Calculated properties

HSE predicts that Sn2Re6Se11 (R-3c) has a calculated Eg^dir of 1.51 eV.
PBE+D3(BJ) gives a freestanding sheet of O1 Sn1 (Pmn2₁, No. 31) (1 monolayer) an energy of cleavage of 0.4 J/m2.
r2SCAN+rVV10 gives C1 Cl1 F5 (R3m, No. 160) a ρ_calc of 2.19 g cm⁻³, a formation energy ΔEcp relative to the most competing phases of 56 meV per atom and a crystal binding energy relative to isolated atoms of 3.45 eV atom⁻¹.
PBE+U predicts that MnCrO4 (P21/c) has a ρ_calc of 4.86 g cm⁻³ and a total density of states (TDOS) at EF of 0.07 per eV per atom.
SCAN gives rock-salt NaBr (Fm-3m) (-1% biaxial strain in the (110) plane) a mean atomic volume of 26 Å³ per atom. When unstrained NaBr (Fm-3m) is measured, the volume is 26.65 Å³/atom (305 K, diffraction).
GGA-PBE gives Pt2NiPdSi4 (Pm) (2 + 2 superlattice) an enthalpy of formation of -0.6 eV atom⁻¹.
GGA-PBEsol gives fcc Ir (Fm-3m) (+3% biaxial strain in the (001) plane) an in-plane ρλ product of 3.598 10⁻¹⁶ Ω m², a ρλ along the c-axis of 4.095 10⁻¹⁶ Ω m², a total energy per atom referenced to zero strain of 48.98 meV per atom and an average of the two in-plane principal stresses (tension taken as positive) of 17.88 GPa.
PET-MAD-S 1.6+D3(BJ) (machine-learned potential) predicts that In1 Te1 (P6̄m2, No. 187) has a lowest optical phonon frequency at Γ (imaginary shown as negative) of 18.01 1/cm.
r²SCAN gives La1 O3 Rh1 (Pnma, No. 62) a ρ_calc of 7.68 g cm⁻³, a formation energy ΔEcp relative to the most competing phases of -70 meV per atom and a crystal binding energy relative to isolated atoms of 5.97 eV atom⁻¹. When it is measured, the density is 7.866 g/cm³ (perovskite, from unit-cell volume).
r²SCAN gives LiTlO (Pmmn) an electron band mass of 0.47 m0.
r²SCAN predicts that N2 Rb1 V1 (Cmce, No. 64) has a ρ_calc of 3.68 g cm⁻³, a formation energy ΔEcp relative to the most competing phases of 18 meV per atom and a crystal binding energy relative to isolated atoms of 4.68 eV atom⁻¹.
r2SCAN+rVV10 predicts that As2 Ba1 Ga2 (P2₁/c, No. 14) has a magnetization M of 0.0 μ_B/atom.